Calculations on LiRaYS3 [Cmcm] with DFT (r2SCAN) yield a root-mean-square displacement of Li along one axis at 0 K of 0.083 Å, a root-mean-square displacement of Ra along one axis at 0 K of 0.037 Å, a root-mean-square displacement of Y along one axis at 0 K of 0.039 Å and a root-mean-square displacement of S along one axis at 0 K of 0.053 Å. With SevenNet-l3i5 (machine-learned potential), we obtain for Li<sub>6</sub>SbO<sub>5</sub>I [No. 216] a polycrystalline shear modulus in the Voigt-Reuss-Hill approximation of 27.35 GPa, an aggregate Young's modulus Y (VRH) of 69.54 GPa, an elastic tensor component C<sub>11</sub> of 81.77 GPa, an elastic tensor component C<sub>12</sub> of 35.14 GPa, an elastic tensor component C<sub>44</sub> of 30.42 GPa and a Poisson's ratio (Voigt–Reuss–Hill average) of 0.271. With DFT (r2SCAN), we obtain for RhIr<sub>3</sub>Ge<sub>4</sub> [No. 6] a bulk modulus K of 179 GPa. With DFT (r2SCAN), we obtain for CsCa2Nb3O10 [P21/c] a net magnetization of 0.0 μB per atom. With hybrid DFT (HSE06), we obtain for CuMg<sub>7</sub>O<sub>8</sub> [No. 123] a max. abs. magnetic moment per Cu atom (within atomic spheres) of 0.78 μB. With r2SCAN+D4, we obtain for Bi<sub>2</sub>TeO<sub>6</sub> [No. 68] (cell parameters taken from Bi<sub>2</sub>SeO<sub>6</sub>) a min. optical phonon freq. at Γ (imag. as negative) of -64.22 1/cm, an average high-frequency dielectric constant of 5.508 and a long-wavelength index of refraction (isotropic average) of 2.347. Calculations on BiNiIrO<sub>6</sub> [No. 102] with r2SCAN+U yield a theoretical hydrostatic deformation potential of the lowest direct gap (dE/d ln V) of -6.20 eV, a fractional change in magnetic moment per fractional change in volume of 0.37 and a bulk modulus −V(∂P/∂V) of 167 GPa. Calculations on SrSnS2 [Cm] with r2SCAN+rVV10 yield an energy above the convex hull of 30 meV/atom, a cohesive energy (E<sub>coh</sub>) of 4.37 eV/atom, a mass density of 4.29 g/cm³ and a ΔH<sub>f</sub> (incl. SOC) of -1.477 eV/atom. Calculations on V<sub>2</sub>MoRh [No. 123] with r2SCAN + spin-orbit coupling yield a magnetic anisotropy constant K of 0.29 MJ/m³, a magnetic anisotropy ΔE of 0.033 meV per magnetic atom and a total spin magnetisation (μ₀M_spin) of 0.17 T. Calculations on La<sub>2</sub>SeS [No. 166] with r2SCAN+rVV10 (remark: metallic, and in good metals electrons carry most of the heat) yield a Pugh's ratio B/G of 2.03, a v<sub>l</sub> of 4.69 km s⁻¹, a shear wave velocity of 2.56 km s⁻¹, a mean sound velocity v<sub>m</sub> of 2.85 km s⁻¹, a θ<sub>D</sub> of 284 K and a minimum phonon thermal conductivity of 0.61 W m⁻¹ K⁻¹. With DFT (r2SCAN), we obtain for alpha-ThSi2-type LaSi<sub>2</sub> [No. 141] (elements: metals) a formation energy E<sub>f</sub> of the most favorable swap defect between two different elements of 5.46 eV. Calculations on the (Mg<sub>Sc</sub>–F<sub>O</sub>) defect complex in bixbyite Sc<sub>2</sub>O<sub>3</sub> with hybrid DFT (HSE06) (remark: a level of F_O–Mg_Sc(-2) may be missing; shallow levels aren't counted) yield a lowest stable charge state of -2 e. With hybrid DFT (HSE06), we obtain for Na<sub>6</sub>MnO<sub>4</sub> [No. 186] a theoretical electronic band gap of 1.9 eV. Calculations on KCu<sub>3</sub>Te<sub>2</sub> [No. 12] with HSE06 + spin-orbit coupling yield an intrinsic σ/τ along the most conductive axis at 900 K of 0.0050 ×10¹⁸ per Ω m s, a σ<sub>2</sub>/τ (undoped, 900 K) of 0.0022 ×10¹⁸ per Ω m s and a σ/τ (no doping, third principal direction, T = 900 K) of 0.00086 ×10¹⁸ per Ω m s. Calculations on Sr vacancy in SrAl2S4 [Fddd] (site 8b at 0.12 0.12 0.62) with r2SCAN with HSE06 band edges (remark: further charges may be stable) yield a full width at half maximum of the emission band at room temperature for electron capture at charge -1 of 0.45 eV. With linear response in PBEsol, we obtain for BaCd4Ge2 [Cmmm] a λ of 0.40. With BEEF-vdW, on RPBE's structures, we obtain for a (10-11)-oriented Zr<sub>2</sub>Mn<sub>3</sub>Ni surface [No. 166] a H adsorption energy (BEEF-vdW) of -0.65 eV, a BEEF-vdW adsorption energy of CH<sub>3</sub> of 0.25 eV and a ΔΔE_ads(H − CH<sub>3</sub>) from DFT with BEEF-vdW of -0.90 eV. Experimentally, HgIn2Se4 (I-4) has a band gap of 1.58 eV (experimental column of Table 2). With HSEsol, we obtain for HgIn<sub>2</sub>Se<sub>4</sub> [No. 82] a theoretical electronic band gap of 1.4 eV. With HSE06 + spin-orbit coupling, we obtain for electrons as charge carriers in MgGaAlTeSe<sub>3</sub> [No. 1] a maximum power factor per unit relaxation time (PF/τ) for Seebeck magnitudes ≥ 100 μV/K at room temperature of 3.1 ×10¹⁰ W/(m K² s) and a maximum power factor per unit relaxation time (PF/τ) for Seebeck magnitudes ≥ 100 μV/K at 600 K of 17 ×10¹⁰ W/(m K² s). Calculations on Ag(C<sub>4</sub>H<sub>4</sub>N<sub>2</sub>)(NO<sub>2</sub>) [No. 15] with r2SCAN and r2SCAN+rVV10 yield a static relative permittivity of 5. Calculations on Ge<sub>2</sub>SeS [No. 6] with rev-vdW-DF2 yield a mass density of 4.83 g/cm³. With DFT (r2SCAN), we obtain for CsKPdC2 [P41212] (temperature: 300) a max. principal κ<sub>L</sub> (300 K, BTE, r2SCAN) of 2.73 W m⁻¹ K⁻¹, a directionally averaged lattice thermal conductivity κ<sub>l</sub> at room temperature for a monoisotopic composition (Peierls–Boltzmann equation, r2SCAN) of 2.06 W m⁻¹ K⁻¹, a four-phonon scattering rate of heat-carrying phonons normalized to their total rate at room temperature (Boltzmann equation, r2SCAN functional) of 17.8 %, a phonon mean-free-path at a normalised accumulated thermal conductivity of 0.5 at room temperature (Peierls–Boltzmann equation, r²SCAN) of 6.5 nm, an a-axis lattice thermal conductivity at room temperature (r2SCAN, phonon BTE) of 2.73 W m⁻¹ K⁻¹ and a component of the lattice thermal conductivity tensor along b at room temperature (DFT-r2SCAN, BTE) of 2.73 W m⁻¹ K⁻¹. With DFT (r2SCAN), we obtain for NiPd<sub>2</sub>Pt [No. 123] an average QTAIM atomic volume of Ni of 10.5 Å3, an average QTAIM atomic volume of Pd of 14.5 Å3 and an average QTAIM atomic volume of Pt of 16.5 Å3. With DFT (r2SCAN), we obtain for the (Li<sub>i</sub>–C<sub>O</sub>) defect complex in monoclinic Ga<sub>2</sub>O<sub>3</sub> (remark: the host may rearrange around C_O–Li_i(+3); the host may rearrange around C_O–Li_i(+4)) a (+4/+3) thermodynamic transition level above the valence band edge of 0.85 eV. Calculations on Ti<sub>0.85</sub>Te<sub>0.15</sub>O<sub>2</sub> glass with r2SCAN+rVV10 (remark: a learned potential made the glass; this method failed its lab check; its conductivities tend to be low) yield an AF thermal conductivity at 100 K of 0.460 W m⁻¹ K⁻¹, an AF thermal conductivity at 150 K of 0.673 W m⁻¹ K⁻¹, an AF thermal conductivity at 200 K of 0.828 W m⁻¹ K⁻¹, an AF thermal conductivity at 250 K of 0.940 W m⁻¹ K⁻¹, an AF thermal conductivity at 400 K of 1.12 W m⁻¹ K⁻¹ and an AF thermal conductivity at 500 K of 1.18 W m⁻¹ K⁻¹. Calculations on Na<sub>2</sub>HgTe<sub>2</sub> [No. 72] with r2SCAN+rVV10 yield an average Na Bader charge of 0.85 e, an average Hg Bader charge of 0.04 e and an average Te Bader charge of -0.87 e. Calculations on V<sub>Br</sub><sup>0</sup> (site 1 of 3) in AgPbBr<sub>3</sub> [No. 6] (pure-element reservoirs, 35-atom supercell) with DFT (PBEsol) yield a formation energy E<sub>f</sub> of 2.8 eV. With r2SCAN+rVV10, we obtain for a bilayer with SiH on top of ZrSe<sub>2</sub> an E<sub>b</sub> of 8.69 meV/Å², an interfacial distance of 2.72 Å and an interfacial dipole step ΔV of -0.0409 eV. In experiments on Ca2SiO4 (Pnma), the density is 2.969 g/cm³ (olivine, X-ray cell). With DFT (r2SCAN), we obtain for α′H-Ca2SiO4 [Pnma] an energy above the convex hull of 40 meV/atom, a cohesive energy (E<sub>coh</sub>) of 6.17 eV/atom and a mass density of 3.15 g/cm³. Calculations on La<sub>3</sub>AlVS<sub>7</sub> [No. 173] with r2SCAN and HSE06 yield a static relative permittivity of 15. With hybrid DFT (HSE06), we obtain for Na2NbBr6 [R-3] a theoretical direct band gap of 1.52 eV. Calculations on C<sub>17</sub>H<sub>20</sub>Br<sub>2</sub>O [No. 4] with r2SCAN+rVV10 yield an E(VB) − E(VB−1) of 0.60 eV.